Task: estimate the DFT (r2SCAN) result for Nd₃SbO₇ (Cmcm, #63).
Answer: compression modulus 142 GPa

Q: What does r2SCAN+U give for Rb2FeF4 (I4/mmm)?
A: The compression modulus is 43 GPa.

Q: What does rev-vdW-DF2 give for Ca₂MnCl₆ (R3̄, #148)?
A: The compression modulus is 19 GPa.

Q: What does DFT (r2SCAN) give for ThRhGa (P6̄2m, #189)?
A: The compression modulus is 127 GPa.

Q: What does DFT (r2SCAN) give for YScS₂ (R3̄m, #166)?
A: The compression modulus is 102 GPa.

As measured, Co3O4 (Fd-3m) has a bulk modulus of 190 GPa.
Q: What does DFT (r2SCAN) give for spinel tricobalt tetroxide?
A: The compression modulus is 230 GPa.

Task: estimate the DFT (r2SCAN) result for Ti₃AlC₄ (Pm3̄m, #221).
Answer: compression modulus 246 GPa

Task: estimate the DFT (r2SCAN) result for Ge₂ON₂ (Pnma, #62).
Answer: compression modulus 40 GPa

Q: What does DFT (r2SCAN) give for trinickel tetrasulfide (Ni₃S₄) (Fd3̄m, #227)?
A: The compression modulus is 101 GPa.

Q: What does DFT (r2SCAN) give for RbSnBi (C222₁, #20)?
A: The compression modulus is 12 GPa.

Q: What does DFT (PBEsol) give for Al₃PAs₂ (P3̄m1, #164)?
A: The compression modulus is 95 GPa.

Q: What does DFT (r2SCAN) give for β-AgCuPO₄?
A: The compression modulus is 76 GPa.

Task: estimate the DFT (r2SCAN) result for Au₄Al (Cmmm, #65).
Answer: compression modulus 128 GPa

Task: estimate the DFT (PBEsol) result for BiGaSeO6 (P312) (on the lattice of BiGaTeO6).
Answer: compression modulus 109 GPa

Q: What does DFT (PBEsol) give for RbLi₂SeCl (I4mm, #107)?
A: The compression modulus is 17 GPa.

Q: What does SevenNet-l3i5 (machine-learned potential) give for Nb₂PtAl₃ (P6₃/mmc, #194)?
A: The compression modulus is 170 GPa.

Task: estimate the r2SCAN+rVV10 result for K₃U₂Se₆ (R3̄c, #167).
Answer: compression modulus 25 GPa

Task: estimate the DFT (r2SCAN) result for MoMnGaN (P-3m1).
Answer: compression modulus 160 GPa

Q: What does DFT (r2SCAN) give for ordered ZnTe₀.₁₂₅Se₀.₈₇₅ (F4̄3m, #216)?
A: The compression modulus is 63 GPa.

Task: estimate the PET-OMAD-S (machine-learned potential) result for Sn₃PbTe₄ (Pm3̄m, #221).
Answer: compression modulus 42 GPa

In experiments on SiO2 (amorphous, silica glass), the bulk modulus is 37 GPa.
Task: estimate the DFT (r2SCAN) result for silicon dioxide (SiO₂) (C222₁, #20).
Answer: compression modulus 20 GPa

Task: estimate the MACE-MPA-0 (machine-learned potential) result for Zr2PdPt3Al2 (P3m1).
Answer: compression modulus 174 GPa

Q: What does MACE-MPA-0 (machine-learned potential) give for Hf₃InN₄ (Pm3̄m, #221)?
A: The compression modulus is 264 GPa.

Task: estimate the DFT (r2SCAN) result for OsIr₃Al₅ (I4mm, #107).
Answer: compression modulus 230 GPa

Task: estimate the DFT (r2SCAN) result for Ti3VC4 (Cmmm).
Answer: compression modulus 278 GPa

Task: estimate the PET-MAD-S 1.6 (machine-learned potential) result for ZrGa₂In (P4/mmm, #123).
Answer: compression modulus 82 GPa

Task: estimate the DFT (r2SCAN) result for CaMgNi₂Ge₂ (P3̄m1, #164).
Answer: compression modulus 82 GPa

Task: estimate the DFT (r2SCAN) result for Ir6Pt2B8Br3 (P-1).
Answer: compression modulus 45 GPa

Task: estimate the DFT (r2SCAN) result for TaNi₆Al (P4/mmm, #123).
Answer: compression modulus 222 GPa

Task: estimate the DFT (r2SCAN) result for BaAu₂SiSe₄ (I222, #23).
Answer: compression modulus 30 GPa

Task: estimate the DFT (r2SCAN) result for Gd₃Y₁₃O₂₄ (C2, #5).
Answer: compression modulus 147 GPa

Q: What does DFT (r2SCAN) give for Nb₂BC (Cmcm, #63)?
A: The compression modulus is 273 GPa.